Computed values

Formula & Symmetry & System & experimental value & Theory & Remark & Result \\
\hline
Mn₃Ni₃Ge₂ & R3̄m & - & - & SevenNet-l3i5 (machine-learned potential) & - & polycrystalline shear modulus in the Voigt-Reuss-Hill approximation 36.17 GPa; Young's modulus (Voigt–Reuss–Hill average) 100.7 GPa; single-crystal elastic constant C11 279.3 GPa; single-crystal elastic constant C12 115.2 GPa; single-crystal elastic constant C13 86.18 GPa; single-crystal elastic constant C33 270.9 GPa \\
In₂GaN₃ & Cm & - & - & r2SCAN+D3(BJ)-ATM & - & polycrystalline shear modulus in the Voigt-Reuss-Hill approximation 69.71 GPa; Young's modulus (Voigt–Reuss–Hill average) 182.3 GPa; ν_H 0.308; empirical Vickers hardness estimate 10.53 GPa; longitudinal wave speed c_L in a polycrystal 6.094 km s⁻¹; speed of sound (shear waves, polycrystal) 3.211 km s⁻¹ \\
MoSi2-type OsAl₂ & - & biaxial ε_∥ = -1%, (110) plane & - & DFT (PBEsol) & - & polycrystalline shear modulus in the Voigt-Reuss-Hill approximation 157.6 GPa; Young's modulus (Voigt–Reuss–Hill average) 379.8 GPa; E_strained − E_unstrained 4.082 meV per atom; half-trace of the in-plane stress tensor (compression negative) -4.825 GPa; ν_H 0.205 \\
c-boron arsenide & - & at 2.5 GPa & BAs (F-43m) at ambient pressure: C11 291 GPa (single crystal, 295 K, picosecond interferometry), C44 173 GPa (single crystal, 295 K, picosecond interferometry); BAs (cubic, F-43m) at ambient pressure: shear modulus 128 GPa, Young's modulus 388 GPa (single crystal), C12 79.5 GPa (single crystal, 298 K) & DFT (PBEsol) & - & polycrystalline shear modulus in the Voigt-Reuss-Hill approximation 132.3 GPa; Young's modulus (Voigt–Reuss–Hill average) 307.0 GPa; single-crystal elastic constant C11 290.0 GPa; single-crystal elastic constant C12 80.77 GPa; single-crystal elastic constant C44 154.8 GPa \\
Sc₂InN₃ & I4/mmm & under uniaxial strain of +2.4% in the [001] direction & - & DFT (PBEsol) & - & polycrystalline shear modulus in the Voigt-Reuss-Hill approximation 127.6 GPa; Young's modulus (Voigt–Reuss–Hill average) 311.6 GPa; single-crystal elastic constant C11 415.9 GPa; single-crystal elastic constant C12 89.32 GPa; single-crystal elastic constant C13 109.4 GPa \\
2H-SnS2 & P-3m1 & at 1 GPa & - & PBE+D3(BJ) & - & polycrystalline shear modulus in the Voigt-Reuss-Hill approximation 26.80 GPa; Young's modulus (Voigt–Reuss–Hill average) 67.11 GPa; single-crystal elastic constant C11 134.6 GPa; single-crystal elastic constant C12 37.46 GPa; single-crystal elastic constant C13 21.55 GPa \\
GaAl2N3 & P3m1 & - & - & DFT (PBEsol) & - & polycrystalline shear modulus in the Voigt-Reuss-Hill approximation 114.3 GPa; Young's modulus (Voigt–Reuss–Hill average) 287.5 GPa; single-crystal elastic constant C11 389.4 GPa; single-crystal elastic constant C12 120.0 GPa; single-crystal elastic constant C13 84.11 GPa \\
ZrRuPtSi₂ & I4̄m2 & - & - & PET-OMat-S (machine-learned potential) & - & polycrystalline shear modulus in the Voigt-Reuss-Hill approximation 85.19 GPa; Young's modulus (Voigt–Reuss–Hill average) 221.8 GPa; single-crystal elastic constant C11 290.8 GPa; single-crystal elastic constant C12 157.9 GPa; single-crystal elastic constant C13 112.0 GPa; single-crystal elastic constant C33 331.7 GPa \\
Mn2ZrGeO6 & R3 & - & - & MACE-MPA-0 (machine-learned potential) & - & polycrystalline shear modulus in the Voigt-Reuss-Hill approximation 68.53 GPa; Young's modulus (Voigt–Reuss–Hill average) 180.9 GPa; single-crystal elastic constant C11 302.4 GPa; single-crystal elastic constant C12 148.6 GPa; single-crystal elastic constant C13 115.0 GPa; single-crystal elastic constant C33 196.9 GPa \\
lutetium dihydride (LuH₂) & Fm3̄m & constrained to the LaH₂ lattice & - & PET-OMat-S (machine-learned potential) & - & polycrystalline shear modulus in the Voigt-Reuss-Hill approximation 29.39 GPa; Young's modulus (Voigt–Reuss–Hill average) 57.68 GPa; single-crystal elastic constant C11 56.20 GPa; single-crystal elastic constant C12 -0.30 GPa; single-crystal elastic constant C44 30.18 GPa; ν_H -0.019 \\
fluorite calcium fluoride & - & at 16 GPa & CaF2 (Fm-3m) at ambient pressure: Young's modulus 111 GPa (polycrystal, conventional grain size), C12 44.8 GPa (single crystal), C44 33.8 GPa (single crystal, 295.5 K); CaF2 (cubic, Fm-3m) at ambient pressure: C11 164.4 GPa (single crystal, 298 K); CaF2 (fluorite, Fm-3m) at ambient pressure: shear modulus 42.5 GPa & DFT (PBE) & - & polycrystalline shear modulus in the Voigt-Reuss-Hill approximation 50.14 GPa; Young's modulus (Voigt–Reuss–Hill average) 134.9 GPa; single-crystal elastic constant C11 233.1 GPa; single-crystal elastic constant C12 101.7 GPa; single-crystal elastic constant C44 41.79 GPa \\
ZrNbC₂ & P4/nmm & superlattice with 2/2 periodicity & Zr0.5Nb0.5C (alloy, Fm-3m): Young's modulus 451 GPa (before irradiation) & MACE-MPA-0 (machine-learned potential) & - & polycrystalline shear modulus in the Voigt-Reuss-Hill approximation 179.9 GPa; Young's modulus (Voigt–Reuss–Hill average) 447.1 GPa; ν_H 0.243; longitudinal wave speed c_L in a polycrystal 8.669 km s⁻¹; speed of sound (shear waves, polycrystal) 5.053 km s⁻¹; Debye temperature from elastic wave velocities 723.6 K \\
InGaPAs & P4̄m2 & superlattice with 2/2 periodicity & - & GFN1-xTB (tight binding) & - & polycrystalline shear modulus in the Voigt-Reuss-Hill approximation 26.20 GPa; Young's modulus (Voigt–Reuss–Hill average) 69.46 GPa; single-crystal elastic constant C11 105.6 GPa; single-crystal elastic constant C12 38.52 GPa; single-crystal elastic constant C13 54.48 GPa; single-crystal elastic constant C33 90.89 GPa \\
rock-salt strontium oxide & - & - & shear modulus 58.1 GPa (298 K), Young's modulus 146.9 GPa (240 K, Hill average of single-crystal elastic constants), C11 160.1 GPa (cubic, single crystal, 300 K), C12 47 GPa, C44 59.5 GPa (single crystal, 200 K) & DFT (PBEsol) & - & polycrystalline shear modulus in the Voigt-Reuss-Hill approximation 59.48 GPa; Young's modulus (Voigt–Reuss–Hill average) 147.3 GPa; single-crystal elastic constant C11 185.6 GPa; single-crystal elastic constant C12 47.96 GPa; single-crystal elastic constant C44 53.96 GPa \\
double perovskite Ba2MgWO6 & Fm-3m & - & - & DFT (PBEsol) & - & polycrystalline shear modulus in the Voigt-Reuss-Hill approximation 80.93 GPa; Young's modulus (Voigt–Reuss–Hill average) 202.4 GPa; single-crystal elastic constant C11 221.2 GPa; single-crystal elastic constant C12 92.32 GPa; single-crystal elastic constant C44 94.25 GPa \\
potassium lutetium sulfide (KLuS₂) & R3̄m & - & - & DFT (PBEsol) & - & polycrystalline shear modulus in the Voigt-Reuss-Hill approximation 32.31 GPa; Young's modulus (Voigt–Reuss–Hill average) 79.52 GPa; single-crystal elastic constant C11 101.1 GPa; single-crystal elastic constant C12 25.41 GPa; single-crystal elastic constant C13 26.43 GPa \\
β-silicon carbide & - & under uniaxial strain of +1.5% in the [111] direction & unstrained SiC (β, F-43m): Young's modulus 490 GPa (whisker), Poisson's ratio 0.17; unstrained SiC (β, cubic, F-43m): shear modulus 168.3 GPa & DFT (PBEsol) & - & polycrystalline shear modulus in the Voigt-Reuss-Hill approximation 184.7 GPa; Young's modulus (Voigt–Reuss–Hill average) 429.2 GPa; E_strained − E_unstrained 3.694 meV per atom; uniaxial stress (tension positive) 7.809 GPa; ν_H 0.162 \\
SrMgO₂ & P4/mmm & - & - & r2SCAN meta-GGA & - & polycrystalline shear modulus in the Voigt-Reuss-Hill approximation 76.45 GPa; Young's modulus (Voigt–Reuss–Hill average) 187.7 GPa; ν_H 0.228; longitudinal wave speed c_L in a polycrystal 7.131 km s⁻¹; speed of sound (shear waves, polycrystal) 4.233 km s⁻¹; Debye temperature from elastic wave velocities 579.0 K \\
CuAu-ordered InGaP₂ & - & - & - & DFT (PBEsol) & - & polycrystalline shear modulus in the Voigt-Reuss-Hill approximation 40.46 GPa; Young's modulus (Voigt–Reuss–Hill average) 102.8 GPa; highest zone-center phonon frequency of the computed cell 340.3 cm-1; mixing energy relative to InP and GaP in the F4̄3m structure 24.40 meV per atom; ν_H 0.270; longitudinal wave speed c_L in a polycrystal 5.331 km s⁻¹ \\
MgCoO₂ & R3̄m & - & - & PET-OMat-S (machine-learned potential) & - & polycrystalline shear modulus in the Voigt-Reuss-Hill approximation 102.4 GPa; Young's modulus (Voigt–Reuss–Hill average) 248.6 GPa; single-crystal elastic constant C11 289.7 GPa; single-crystal elastic constant C12 78.21 GPa; single-crystal elastic constant C13 66.63 GPa; single-crystal elastic constant C33 301.1 GPa \\
SrPbF4 & P4/mmm & - & - & DFT (PBEsol) & - & polycrystalline shear modulus in the Voigt-Reuss-Hill approximation 28.68 GPa; Young's modulus (Voigt–Reuss–Hill average) 76.37 GPa; highest zone-center phonon frequency of the computed cell 342.5 cm-1; mixing energy relative to PbF₂ and SrF₂ in the Fm3̄m structure -2.333 meV per atom; ν_H 0.331; longitudinal wave speed c_L in a polycrystal 4.276 km s⁻¹ \\
TaVMoC₂ & R3m & - & - & PET-OMat-S (machine-learned potential) & - & polycrystalline shear modulus in the Voigt-Reuss-Hill approximation 128.0 GPa; Young's modulus (Voigt–Reuss–Hill average) 329.0 GPa; single-crystal elastic constant C11 446.5 GPa; single-crystal elastic constant C12 134.6 GPa; single-crystal elastic constant C13 179.2 GPa; single-crystal elastic constant C33 423.7 GPa \\
La₃YN & Pm3̄m & - & - & MACE-MPA-0 (machine-learned potential) & - & polycrystalline shear modulus in the Voigt-Reuss-Hill approximation 28.05 GPa; Young's modulus (Voigt–Reuss–Hill average) 70.55 GPa; single-crystal elastic constant C11 73.78 GPa; single-crystal elastic constant C12 35.82 GPa; single-crystal elastic constant C44 36.45 GPa; ν_H 0.258 \\
cubic barium stannate & Pm3̄m & at 20 GPa & BaSnO3 (Pm-3m) at ambient pressure: shear modulus 99.9 GPa (polycrystal, 95% dense, ultrasonic pulse-echo), Young's modulus 244 GPa (ceramic, 298 K, 95% dense) & DFT (PBEsol) & - & polycrystalline shear modulus in the Voigt-Reuss-Hill approximation 128.8 GPa; Young's modulus (Voigt–Reuss–Hill average) 328.5 GPa; single-crystal elastic constant C11 446.7 GPa; single-crystal elastic constant C12 142.2 GPa; single-crystal elastic constant C44 115.1 GPa \\
marcasite-type osmium diphosphide & - & - & - & DFT (PBEsol) & - & polycrystalline shear modulus in the Voigt-Reuss-Hill approximation 164.6 GPa; Young's modulus (Voigt–Reuss–Hill average) 398.9 GPa; ν_H 0.211; longitudinal wave speed c_L in a polycrystal 6.858 km s⁻¹; speed of sound (shear waves, polycrystal) 4.149 km s⁻¹ \\
calcium metagermanate (CaGeO₃) & R3̄c & - & CaGeO3 (perovskite, Pnma): shear modulus 109 GPa (isotropic aggregate value) & DFT (PBEsol) & - & polycrystalline shear modulus in the Voigt-Reuss-Hill approximation 33.74 GPa; Young's modulus (Voigt–Reuss–Hill average) 87.88 GPa; single-crystal elastic constant C11 162.2 GPa; single-crystal elastic constant C12 69.49 GPa; single-crystal elastic constant C13 45.29 GPa \\
Zr₂NbCN₂ & I4mm & - & - & PET-OMAD-S (machine-learned potential) & - & polycrystalline shear modulus in the Voigt-Reuss-Hill approximation 145.9 GPa; Young's modulus (Voigt–Reuss–Hill average) 365.8 GPa; single-crystal elastic constant C11 429.1 GPa; single-crystal elastic constant C12 212.7 GPa; single-crystal elastic constant C13 106.7 GPa; single-crystal elastic constant C33 515.1 GPa \\
PdPt3 & Pm-3m & - & - & PET-OMAD-S (machine-learned potential) & - & polycrystalline shear modulus in the Voigt-Reuss-Hill approximation 54.94 GPa; Young's modulus (Voigt–Reuss–Hill average) 153.8 GPa; highest zone-center phonon frequency of the computed cell 212.2 cm-1; ΔE_mix vs. Fm3̄m Pd and Fm3̄m Pt -35.46 meV per atom; ν_H 0.399; longitudinal wave speed c_L in a polycrystal 4.114 km s⁻¹ \\
SnGeO₄ & I4̄m2 & - & - & DFT (PBEsol) & - & polycrystalline shear modulus in the Voigt-Reuss-Hill approximation 62.90 GPa; Young's modulus (Voigt–Reuss–Hill average) 167.3 GPa; single-crystal elastic constant C11 292.7 GPa; single-crystal elastic constant C12 83.77 GPa; single-crystal elastic constant C13 124.6 GPa \\
AgZn & Pm3̄m & constrained to the MnZn lattice & - & DFT (PBEsol) & doubtful & polycrystalline shear modulus in the Voigt-Reuss-Hill approximation 57.50 GPa; Young's modulus (Voigt–Reuss–Hill average) 161.2 GPa; ν_H 0.401 \\
W₃Mo₂N₅ & Cm & - & - & PET-OMAD-S (machine-learned potential) & - & polycrystalline shear modulus in the Voigt-Reuss-Hill approximation 118.3 GPa; Young's modulus (Voigt–Reuss–Hill average) 318.5 GPa; ν_H 0.346 \\
rock-salt lithium bromide & Fm3̄m & - & shear modulus 14.7 GPa (rock salt, 300 K, Hill average of single-crystal elastic constants, ultrasonic pulse), Young's modulus 37.67 GPa (NaCl structure, polycrystal, 298 K, Voigt-Reuss-Hill average of single-crystal constants, from single-crystal elastic constants), C11 39.4 GPa (300 K), C12 18.7 GPa (rocksalt), C44 19.1 GPa (single crystal, 298 K), Poisson's ratio 0.267 (single crystal, 300 K) & PET-OMAD-S (machine-learned potential) & - & polycrystalline shear modulus in the Voigt-Reuss-Hill approximation 19.05 GPa; Young's modulus (Voigt–Reuss–Hill average) 47.11 GPa; single-crystal elastic constant C11 53.90 GPa; single-crystal elastic constant C12 17.79 GPa; single-crystal elastic constant C44 19.74 GPa; ν_H 0.237 \\